Computed values

r²SCAN+rVV10 run on rhombohedral Sc₃Hg₂N₂ [No. 166] finished: incompressibility = 123 GPa
r²SCAN run on B1 indium(III) phosphide, (110)-plane biaxial strain: +1% finished: volume per atom = 21.0 A^3/atom [experiment: unstrained InP (F-43m): volume 25.03 Å³/atom (diffraction)]
HSE06 + SOC run on monoclinic Ba₂SrWO₆ [No. 12], free carriers (electrons) finished: peak τ-scaled power factor σS²/τ at 300 K = 12 ×10¹⁰ W/(m K² s), peak τ-scaled power factor σS²/τ at 600 K = 34 ×10¹⁰ W/(m K² s), peak τ-scaled power factor σS²/τ at 900 K = 48 ×10¹⁰ W/(m K² s)
MACE-MPA-0 (machine-learned potential) run on tetragonal Li₃UO₄ [No. 139] finished: formation energy = -2.72 eV per atom